Crystal; Space group; Case; experiment; Method; Remark; Result
B3P2Sb; Imm2; -; -; PBEsol; -; "lowest optical phonon at the zone centre (negative if imaginary) 171.9 cm⁻¹; mean lattice thermal conductivity at 300 K 140.5 W/(m K); mean lattice thermal conductivity at 300 K with a single isotope of each element 156.2 W/(m K)"
K3P; Fm-3m; -; -; PET-MAD-S 1.6 (machine-learned potential); -; volume 30.6 Å³ per atom
KRu2Ge2; Fddd; -; -; r2SCAN; -; "mean absorption of a small sphere in water from 700 to 1350 nm 7.2 μm² per μm³; mean absorption of a small sphere in water from 400 to 700 nm 19.6 μm² per μm³"
HClO; R-3; -; -; r²SCAN+D4; -; volume 21.0 Å³ per atom
Ge3SSeTe; P3m1; -; -; MACE-MPA-0 (machine-learned potential); -; bulk modulus 30 GPa
CaAs2O6; P-31m; -; -; r2SCAN; -; "electronic permittivity 3.35; lowest optical vibration at Γ 193 cm⁻¹; highest vibration at Γ, with the longitudinal shift 786 cm⁻¹"
ZB GaAs; -; -4.5% equibiaxial strain in (111); unstrained GaAs (F-43m): electron mass = 0.065 m_e (298 K); WC; -; mean electron effective mass 0.04 electron masses
KMgBi; P4/nmm; -; -; HSEsol; -; net magnetic moment 0.00 μB per atom
ordered Ta1.5Nb0.5Te; Pmma; -; -; r²SCAN+rVV10; -; "density 11.45 g/cm³; energy above competing phases 8 meV/atom; cohesive energy 6.43 eV/atom; states at Fermi level 0.80 per eV per atom"
AlGeSe; R-3m; -; -; r2SCAN; -; "density-of-states mass of the electrons 1.69 mₑ; electron mass in the lightest direction 0.48 mₑ; electron mass in the heaviest direction 0.61 mₑ; electrons' distance to the next band at their edge 0.33 eV; density-of-states mass of the holes 1.62 mₑ; hole mass in the lightest direction 0.28 mₑ"
Be3Al2P4; I-42m; -; -; r2SCAN; -; "density 2.31 g/cm³; energy above competing phases 62 meV/atom; cohesive energy 4.02 eV/atom"
Cu2InAlO4; R-3m; -; -; PBEsol; doubtful; hole mass (harmonic mean over directions) 2.750 m_e
rock-salt ScP; Fm-3m; -; -; PBEsol; -; resistivity at 300 K 12.1 μΩ cm
hexagonal diamond Si; P63/mmc; +1.5% biaxial strain in the (0001) plane; unstrained Si (4-layer polytype, P63/mmc): band gap = 1.2 eV (optical transmission); PBEsol; -; calculated band gap 0.28 eV
ordered Na0.5Li2.5As; R-3m; -; -; r2SCAN; -; static dielectric constant 20.7
UZr3N4; R-3m; -; -; r2SCAN; the magnetic order is undecided; net magnetic moment 0.25 μB per atom